Computed values

L10 CoPt (+4.5% biaxial strain in the (001) plane, other dimensions held) was studied in OFR2, where its calculated energy band gap equals 0.00 eV. In experiments on unstrained CoPt (phase not stated), the band gap is 0 eV (metallic, no gap).
Within HSE06 hybrid DFT, K4Tb3YS8 (space group R-3m) (remark: 4f levels left out) is found to have a calculated energy band gap of 3.22 eV.
W₃O₆(BO₃)₂ (space group P3̄) was studied in r2SCAN meta-GGA, where its calculated energy band gap equals 2.21 eV.
Within SCAN+rVV10, Sc₂InAlN₄ (space group P3m1) is found to have a calculated energy band gap of 2.11 eV.
Within PBE0, C₉H₇P₃ (space group P1̄) is found to have a calculated energy band gap of 2.28 eV.
Within HSE06 hybrid DFT, Zr₄IrCu (space group Cmmm) is found to have a calculated energy band gap of 0.00 eV.
C₁₄H₁₀CdN₆Zn (space group Cccm) was studied in HSE06 hybrid DFT, where its calculated energy band gap equals 5.20 eV.
Within HSE06 hybrid DFT, NbRu₂Fe (space group I4/mmm) is found to have a calculated energy band gap of 0.00 eV.
The (100) facet of La₄CoBi₂ (space group I4/mmm) (12.4 Å film) was studied in HSE06 hybrid DFT, where its calculated energy band gap equals 0.00 eV.
Within vdW-DF-cx, ordered BaSb₀.₅As₀.₅ (space group Cm) is found to have a calculated energy band gap of 0.00 eV.
ferroelectric lithium niobate (+2.4% uniaxial strain along [0001]) was studied in GW (G0W0@HSE06), where its calculated energy band gap equals 5.58 eV. In experiments on unstrained LiNbO3 (R3c), the optical gap is 3.81 eV (optical absorption).
Within HSE06 hybrid DFT, MgCdZn₄O₆ (space group Cm) is found to have a calculated energy band gap of 2.45 eV.
MnAm₆Si₂S₁₄ (space group P3) was studied in r2SCAN meta-GGA, where its calculated energy band gap equals 0.00 eV.
Cs₃Tm(PO₄)₂ (space group P3̄m1) was studied in HSE06 hybrid DFT (remark: 4f levels left out), where its calculated energy band gap equals 6.69 eV.
Tl₃Ca₂UTe₆ (space group C2/m) was studied in HSE06 hybrid DFT, where its calculated energy band gap equals 0.59 eV.
Within HSE06 hybrid DFT, La₃ScS₆ (space group Pnnm) is found to have a calculated energy band gap of 1.32 eV.
C₁₂H₈N₂O₅ (space group C2/c) was studied in HSE06 hybrid DFT, where its calculated energy band gap equals 2.94 eV.
Within HSEsol, ordered In₁.₅Al₀.₅F₃ (space group Immm) is found to have a calculated energy band gap of 3.45 eV.
Within DFT (PBEsol), MoPb₃S₆Se₂ (space group C2/m) is found to have a calculated energy band gap of 0.00 eV.
Tl3InO6 (space group Ibca) was studied in HSE06 hybrid DFT, where its calculated energy band gap equals 0.64 eV.
Within DFT-LDA, TiCr2S6 (space group C2/m) (+1.5% uniaxial strain along [010]) is found to have a calculated energy band gap of 0.00 eV.
Mg₆AlO₈ (space group Fm3̄m) was studied in r2SCAN+rVV10, where its calculated energy band gap equals 0.00 eV.
orthorhombic tridymite (silica) (space group C222₁) (-1% biaxial strain in the (100) plane) was studied in HISS, where its calculated energy band gap equals 8.46 eV. As measured, unstrained SiO2 (α-quartz, P3121) has a band gap of 8.9 eV.
Within DD-RSH-CAM with spin-orbit coupling, tetragonal zirconium oxysulfide is found to have a calculated energy band gap of 1.57 eV.
Within HSE06 hybrid DFT, C₇H₆BNO₂ (space group Fdd2) is found to have a calculated energy band gap of 4.50 eV.
La₄AsTe₃ (space group Cmmm) was studied in r2SCAN+rVV10, where its calculated energy band gap equals 0.00 eV.
α-Zn2V2O7 (space group C2/c) was studied in r2SCAN0, where its calculated energy band gap equals 5.29 eV.
Within r2SCAN meta-GGA, BaCu3O4 (space group Cmmm) is found to have a calculated energy band gap of 0.58 eV.
Au₃SbSe₄ (space group I4̄2m) was studied in HISS, where its calculated energy band gap equals 0.00 eV.
La₃BeVS₇ (space group P6₃) was studied in HSE06 hybrid DFT, where its calculated energy band gap equals 1.21 eV.
Within HSE06 hybrid DFT, Ca4TeSe3 (space group P2/c) is found to have a calculated energy band gap of 2.64 eV.
LaOBr (lanthanum oxybromide) (space group P4/nmm) (on the r2SCAN structure) was studied in LC-ωPBE, where its calculated energy band gap equals 10.45 eV. In the lab, it shows an optical gap of 5.35 eV (powder, diffuse reflectance edge).